{"formula": "Er₂O₂Se(101̄0)", "sg": "P3̄m1, #164", "case": "outermost layer a half-occupied layer of Se, subsurface ErO, from the bulk band edges", "xc": "HSE06", "remark": "4f levels left out", "surface ionization energy [eV]": 6.14}
{"formula": "TiTaN3", "sg": "Cmcm", "case": "(041) surface", "xc": "PBEsol", "surface energy [J/m2]": 1.54}
{"formula": "Ir₄Zn", "sg": "I4/m, #87", "xc": "r2SCAN", "unscreened plasma energy of free electrons [eV]": 3.39, "least unscreened plasma energy over polarisations [eV]": 3.32, "plasmonic quality −ε1/ε2 at 633 nm": 0.13, "sunlight absorbed by an opaque piece [%]": 30, "daylight through a 10 nm film [%]": 7, "width of hyperbolic range [eV]": 0.00}
{"formula": "SrZn12", "sg": "Fm-3c", "case": "elements: metals", "xc": "r2SCAN", "energy of the cheapest swap of two unlike atoms [eV]": 3.78}
{"formula": "Sb₂S₃", "sg": "P2₁/m, #11", "case": "sheet, 1 layer", "xc": "r²SCAN+D3(BJ)", "cleavage energy [J/m2]": 0.41}
{"formula": "Fm-3m HfO2(110) on F-43m GaAs(110)", "xc": "r²SCAN+rVV10", "work of separation [J/m²]": 0.765, "shortest distance across [Å]": 1.83, "interface dipole [eV]": -0.398}
{"formula": "K₂PuSnTe₄", "sg": "P2/m, #10", "xc": "r²SCAN+rVV10", "states at the Fermi level per eV per atom of its element (Pu 6d)": 0.36, "states at the Fermi level per eV per atom of its element (Pu 5f)": 0.72, "states at the Fermi level per eV per atom of its element (Sn 5s)": 0.87, "states at the Fermi level per eV per atom of its element (Sn 5p)": 0.046, "states at the Fermi level per eV per atom of its element (Te 5s)": 0.005, "states at the Fermi level per eV per atom of its element (Te 5p)": 0.67}
{"formula": "InI", "sg": "Cmcm, #63", "xc": "r²SCAN with spin–orbit coupling", "undoped Seebeck coefficient with scattering by density of states (600 K) [μV/K]": -302, "undoped Seebeck coefficient with scattering by density of states (900 K) [μV/K]": -247}
{"formula": "Ga3AlN4", "sg": "Pm", "case": "(010) surface, ending in Ga2N2 over GaAlN2, from the bulk band edges", "xc": "r2SCAN", "surface ionization energy [eV]": 6.14}
{"formula": "half-Heusler YPdBi", "sg": "F4̄3m, #216", "case": "Bi-site Sb, in the growth that favours it most", "xc": "r²SCAN with HSE06 band edges", "formation energy with Fermi level at valence band top (charge 0) [eV]": -0.05}
{"formula": "Ga₂SeS", "sg": "R3m, #160", "xc": "HSE06", "calculated least direct gap [eV]": 2.22}
{"formula": "Rb₄P₂₁I", "sg": "Cmcm, #63", "xc": "r²SCAN+rVV10", "field gradient Vzz (I) [×10²¹ V/m²]": -4.62, "field gradient's asymmetry (I)": 0.94, "quadrupole coupling size (I) [MHz]": 76.9, "highest NQR line (I) [MHz]": 20.5}
{"formula": "Zr₅Si₃N", "sg": "P6₃/mcm, #193", "xc": "r2SCAN", "states at the Fermi level per eV per atom of its element (Zr 4d)": 0.54, "states at the Fermi level per eV per atom of its element (Si 3p)": 0.087, "states at the Fermi level per eV per atom of its element (N 2p)": 0.066}
{"formula": "Li3SmS3", "sg": "R-3", "xc": "r2SCAN", "distance to the next valence band [eV]": 0.01}
{"formula": "KF", "sg": "P63/mmc", "xc": "PET-OMat-S+D3(BJ) (machine-learned potential)", "volume [Å³/atom]": 23.3, "measured": "KF (Fm-3m): volume 19.11 Å³/atom (diffraction)"}
{"formula": "L10 MnPd", "case": "at 300 K", "xc": "r2SCAN", "remark": "metallic, and in good metals electrons carry most of the heat; the lattice part leaves out scattering by electrons, so may be too high", "electronic thermal conductivity by Wiedemann Franz at 300 K (PBEsol) [W/(m K)]": 61, "lattice thermal conductivity [W/(m K)]": 13, "isotopically pure lattice thermal conductivity [W/(m K)]": 14, "lattice thermal conductivity in 100 nm grains [W/(m K)]": 10, "lattice thermal diffusivity [mm²/s]": 4.9, "isochoric heat capacity [MJ/(m³ K)]": 2.67, "heat capacity weighted anharmonic linewidth percent of frequency": 0.80}